* ScPtSi2 (space group Pnma): Eliashberg theory (on r2SCAN's linear response, with PBEsol's spin-orbit correction) Sommerfeld coefficient γ (r2SCAN, SOC-corrected where applicable) 5.61 mJ/(mol K²), superconducting transition temperature from anisotropic Eliashberg theory in r2SCAN, including any correction for spin-orbit coupling 1.8 K, dimensionless e-ph coupling constant 0.51, isotropic Eliashberg Tc 1.6 K, defect-free London length λL calculated with r2SCAN, including the spin-orbit correction if any 77 nm, r2SCAN superconducting coherence length in the clean limit, including any spin-orbit correction 225 nm
* Sr2Ir2In (space group C2/c): r²SCAN elastic constant C11 120 GPa, elastic constant C12 45.7 GPa, elastic constant C13 67.5 GPa, elastic constant C22 94.8 GPa, elastic constant C23 46.9 GPa, elastic constant C33 124 GPa
* K4LiCu3F12 (space group Im-3m): r²SCAN energy offset ΔE to the next same-spin valence band 0.00 eV
* tetragonal BiZn₂Sb₃ (space group P4₁), temperature: 300: r²SCAN c-axis lattice thermal conductivity at 300 K from the Boltzmann transport equation with r2SCAN 3.63 W/(m·K)
* monoclinic Ti₁₀Sc₅N₁₈ (space group C2/m): r²SCAN K0 208 GPa
* tetragonal BiNi₂Y₅ (space group I4/mcm): r2SCAN+rVV10 K0 65 GPa
* rhombohedral Ga₂MgTe₂S₂ (space group R3̄m): r2SCAN+rVV10 energy per unit area required to peel a layer from the bulk 15.4 meV/Å²
* monoclinic VRbOI₄ (space group C2/m): r2SCAN+D3(BJ) net magnetic moment μ 0.16 Bohr magnetons per atom
* triclinic ZrMg₂Dy₄GeO₁₂ (space group P1̄): r²SCAN formation energy -3.40 eV atom⁻¹
* hexagonal PbIr (space group P6₃/mmc): r²SCAN atomic volume 21.0 A^3/atom; vs experiment: volume = 19.21 Å³/atom (diffraction)
* CaCoGa4 (space group Pmma): r²SCAN formation energy -0.38 eV atom⁻¹
* triclinic C₆H₆N₄O₃Pb (space group P1̄): r2SCAN+SOC VB spin splitting 0.00 meV, valence-band spin-splitting constant 0.00 eV Å, spin splitting of the conduction band 0.00 meV, CB spin-splitting coefficient α 0.00 eV Å
* tetragonal Tl₅Te₂Br (space group I4/mcm): r2SCAN+rVV10 computed min. direct gap 0.22 eV, computed fundamental gap including spin–orbit effects 0.07 eV
* Sc3MnIr4 (space group P4/mmm): r²SCAN Bader partial charge averaged over Sc sites 1.63 e, Bader partial charge averaged over Mn sites 0.93 e, Bader partial charge averaged over Ir sites -1.45 e
* orthorhombic Bi₄In₄Ba₃ (space group Immm): r2SCAN+rVV10 normalized first moment of the occupied Bi 6s projected density of states about EF -10.72 eV, number of 6p electrons per bismuth atom in filled states 3.9, normalized first moment of the occupied Bi 6p projected density of states about EF -2.23 eV
* triclinic Ti₆Bi₇BaO₂₄ (space group P1): r²SCAN elastic constant C24 -6.1 GPa, elastic constant C25 -0.4 GPa, elastic constant C26 4.5 GPa, elastic constant C34 -3.5 GPa, elastic constant C35 3.9 GPa, elastic constant C36 0.0 GPa